Computed values

tetragonal Ba2Mg4Sn3Bi (P-4m2); DFT (r2SCAN); bulk modulus: 40 GPa
HoY3Cu4Ge4 (P63mc); r²SCAN+rVV10; bulk modulus: 87 GPa
AgMg2(PO4)2 (P-1); DFT (r2SCAN); bulk modulus: 85 GPa
orthorhombic Ba4In3Sn (Pmm2); DFT (r2SCAN); bulk modulus: 25 GPa
monoclinic Rb2Ge2Se5 (C2/c); r²SCAN+rVV10; bulk modulus: 15 GPa
rhombohedral Ti2ScN (R-3m), on the lattice of Ti2GaN; DFT (r2SCAN); bulk modulus: 190 GPa
orthorhombic BiCuNiS3 (P212121); DFT (r2SCAN); bulk modulus: 61 GPa
CsTlTi4V6O24 (P21); r²SCAN+U; bulk modulus: 75 GPa
tetragonal Sc2ZrCo3 (P4/mmm); DFT (PBEsol); bulk modulus: 132 GPa
tetragonal sodium tetrafluoroaurate (I4/mcm); DFT (r2SCAN); bulk modulus: 39 GPa
monoclinic Zn3Pb2SiP6 (C2); PET-OMat-S (machine-learned potential); bulk modulus: 64 GPa
monoclinic Cd3Hg4SSe6 (Cm); Stillinger-Weber (force field); bulk modulus: 54 GPa
orthorhombic SrPtSn (Pnma); r²SCAN+rVV10; bulk modulus: 82 GPa
RhSbAs (P21/c); r²SCAN+rVV10; bulk modulus: 136 GPa
monoclinic MnV11N6H2 (Cm); DFT (r2SCAN); bulk modulus: 254 GPa
tetragonal YPd9Au2 (P4/mmm); DFT (r2SCAN); bulk modulus: 161 GPa
Mo3Co2Ni (P-6m2); SevenNet-0 (machine-learned potential); bulk modulus: 257 GPa
orthorhombic sodium germanate (Cmc21); DFT (r2SCAN); bulk modulus: 61 GPa
monoclinic Cs2Ga2O(BO3)2 (P21/c); DFT (r2SCAN); bulk modulus: 35 GPa
orthorhombic TiTa2Nb2B6 (Cmmm); DFT (r2SCAN); bulk modulus: 281 GPa
orthorhombic W2Pd3Pt (Pmm2); DFT (r2SCAN); bulk modulus: 275 GPa
monoclinic C4H16Fe3N4Se4 (C2/c); r²SCAN+rVV10; bulk modulus: 22 GPa
h-gallium telluride; r²SCAN+rVV10; bulk modulus: 26 GPa [measured: GaTe (C2/m): bulk modulus = 36.1 GPa (high-pressure diffraction)]
Hf2Cr2AlC3 (P63/mmc); MACE-MPA-0 (machine-learned potential); bulk modulus: 181 GPa
tetragonal Rh2IrO6 (P42/mnm); DFT (r2SCAN); bulk modulus: 275 GPa
monoclinic Mg7Al22O40 (Cm); DFT (r2SCAN); bulk modulus: 203 GPa
orthorhombic ordered In0.4Al0.6P0.2As0.8 (Imm2); PET-OMat-S (machine-learned potential); bulk modulus: 61 GPa
YCu2 (Imma); rev-vdW-DF2; bulk modulus: 86 GPa
Ti3C2N (Immm); DFT (r2SCAN); bulk modulus: 276 GPa
tetragonal Ti2NbSb (P4/mmm); DFT (r2SCAN); bulk modulus: 136 GPa
In3GaAlP5 (Imm2); PET-OMAD-S (machine-learned potential); bulk modulus: 71 GPa
hexagonal LaNi3Cu2 (P6/mmm); DFT (r2SCAN); bulk modulus: 136 GPa